We ran optPBE-vdW on the (0 1 0) surface plane of monoclinic CuSn2As3 in #9 (12.4 Å thin film) (remark: doubtful: it includes the strain energy of another functional's geometry) and found that its surface energy is 0.7 J/m².
When triclinic Bi2FeTiO6 in #1 is calculated with r2SCAN+U, the elastic constant (C45) is -5.4 GPa, the elastic constant (C46) is -6.9 GPa and the elastic constant (C56) is -16.3 GPa.
We ran HSE06 with spin–orbit coupling on the AlGaN (12.5% Al)/AlGaN (68.75% Al) interface, strained to GaN (0001) (remark: this method failed a lab check: barrier for holes) and found that its hole barrier from the first layer into the second is 0.298 eV.
We ran PET-OMat-S (machine-learned potential) on orthorhombic Y2Pt10In3Ga in #38 and found that its bulk modulus is 157 GPa.
When C16H10ClN3O2Zn in P21/m is calculated with r2SCAN+rVV10, the electrons per atom (filled shells, N 2p) is 3.6, the band centre from the valence band top (filled shells, N 2p) is -4.27 eV, the electrons per atom (filled shells, H 1s) is 0.7, the band centre from the valence band top (filled shells, H 1s) is -6.00 eV, the electrons per atom (filled shells, Cl 3p) is 5.7 and the band centre from the valence band top (filled shells, Cl 3p) is -1.11 eV.
When tetragonal CrAl3 in #139 is calculated with r2SCAN meta-GGA, the electrons per atom (filled shells, Cr 3d) is 5.3, the band centre from the Fermi level (filled shells, Cr 3d) is -1.84 eV, the electrons per atom (filled shells, Al 3p) is 2.2 and the band centre from the Fermi level (filled shells, Al 3p) is -4.08 eV.
We ran r2SCAN meta-GGA on orthorhombic Zr2AuAg in #25 and found that its density of states within about 0.2 eV of the Fermi level is 0.934 states/eV per atom, its mean Fermi velocity is 3.615 10⁵ m/s, its Drude plasma energy (mean over directions) is 4.946 eV and its resistivity times mean free path, ρλ (mean over directions) is 10.11 10⁻¹⁶ Ω m².
When monoclinic SrTi2O5 in #5 is calculated with r2SCAN meta-GGA, the volume is 12 Å³ per atom. Measurements on SrTi2O5 (Cmm2) find a volume of 24.65 Å³/atom (diffraction).
We ran r2SCAN+U on MnAl2O4 spinel (temperature: 300 K) and found that its cubic forces at classical thermal displacements percent of harmonic is 12, its four phonon percent of heat carrying phonons scattering is 3 and its tunnelling percent of conductivity is 4.
We ran HSE12 on orthorhombic Ta2Nb2Ir5 in #71 and found that its density of states within about 0.2 eV of the Fermi level is 0.256 states/eV per atom.
When trigonal RbSrSbCl6 in #149 is calculated with r2SCAN+rVV10, the electron mass (in the ab plane) is 1.6 m_e and the electron mass (along c) is 1.1 m_e.
We ran HSE06 hybrid DFT on Cs3RbMn2Cl9 in P-3m1 and found that its computed gap of one spin is 5.39 eV.
We ran r2SCAN+rVV10 on monoclinic PbCeAuTe3 in #11 and found that its sizes of spin moments (with spin-orbit coupling, Ce) is 1.04 μB.
When LaGaTe2 in R-3m is calculated with r2SCAN+rVV10, the mean Bader basin volume (La) is 23.8 Å³, the mean Bader basin volume (Ga) is 23.9 Å³ and the mean Bader basin volume (Te) is 43.9 Å³.
When TaMnPd6 in P4/mmm is calculated with r2SCAN meta-GGA, the formation energy is -0.5 eV per atom.
When triclinic C10H9AgF3N3O3S in #2 is calculated with r2SCAN+rVV10, the electrons per atom (filled shells, F 2p) is 5.1 and the band centre from the valence band top (filled shells, F 2p) is -6.15 eV.
We ran r2SCAN meta-GGA on orthorhombic Ti4FeRu in #38 and found that its largest spin moment within a sphere is 1.26 μB.
We ran r2SCAN meta-GGA on hexagonal VSn in #191 and found that its elastic constant (C11) is 178 GPa, its elastic constant (C12) is 55.6 GPa, its elastic constant (C13) is 29.7 GPa, its elastic constant (C33) is 193 GPa and its elastic constant (C44) is 64.9 GPa.
We ran rVV10 on trigonal Sb4TeSe3Cl4 in #156 and found that its lowest optical phonon at the zone centre (negative if imaginary) is 54.12 cm⁻¹.
When orthorhombic V2MnGa in #71 is calculated with r2SCAN with spin–orbit coupling, the orbital moments (spins along b, V) is -0.026 μB and the orbital moments (spins along a, V) is -0.023 μB.
We ran HSE06 hybrid DFT on monoclinic BaBe(PO4)F in #9 and found that its computed band gap is 8.1 eV.
When electrons in AgSn2(PO4)3 in R-3c is calculated with r2SCAN with spin–orbit coupling, the Seebeck coefficient at 300 K (doping 1e+18 per cm³) is -382 μV/K, the Seebeck coefficient at 300 K (doping 1e+19 per cm³) is -193 μV/K and the Seebeck coefficient at 300 K (doping 1e+20 per cm³) is -58 μV/K.
When C40 VSi2 in #181 is calculated with DFT-LDA, the net magnetic moment is 0.0 μB per atom.
When Mg2IrAl in F-43m is calculated with r2SCAN meta-GGA, the bulk modulus is 119 GPa.
We ran GGA-PBEsol on the (1 1 0) surface plane of cubic YScAgCu in #216 (4.8 Å thin film) and found that its work function is 3.3 eV.
We ran r2SCAN meta-GGA on orthorhombic VPt3 in #69 and found that its density of states within about 0.4 eV of the Fermi level is 0.851 states/eV per atom, its spin polarisation near the Fermi level is 36.50 % and its largest spin moment on one atom is 1.332 μB. Experimentally, VPt3 (phase not stated) has an ordered moment of 1 μB (for V, 1.7 K, atomically ordered).
When the magnesium-strontium pair (Mg_Zr–Sr_Zr) in monoclinic ZrO2 in #14 is calculated with r2SCAN meta-GGA, the lowest energy found relative to the nearest pair (charge -4, 4.56 Å apart) is -0.06 eV.
We ran r2SCAN meta-GGA on orthorhombic V5Ir in #65 (at 8 GPa) and found that its computed band gap is 0.0 eV.
When Y2PdSn in P21/m is calculated with r2SCAN meta-GGA, the reflectance (450 nm) is 38 %, the reflectance (550 nm) is 51 %, the reflectance (633 nm) is 54 % and the reflectance (650 nm) is 55 %.
We ran r2SCAN meta-GGA on Pd5Au2In2 in Cmcm and found that its net magnetic moment is 0.0 μB per atom.
We ran r2SCAN+rVV10 with HSE06 band edges on MgGeP2 (001) grown on BaSnO3 (100) and found that its valence offset (film less substrate) is 2.12 eV and its conduction offset (film less substrate) is 1.62 eV.
When trigonal BiAlRhO6 in #163 (temperature: 300 K) is calculated with r2SCAN meta-GGA, the lattice thermal conductivity is 12 W/(m K), the isotopically pure lattice thermal conductivity is 12 W/(m K), the lattice thermal conductivity in 100 nm grains is 6.7 W/(m K), the lattice thermal diffusivity is 4.4 mm²/s, the isochoric heat capacity is 2.80 MJ/(m³ K) and the heat capacity weighted anharmonic linewidth percent of frequency is 1.1.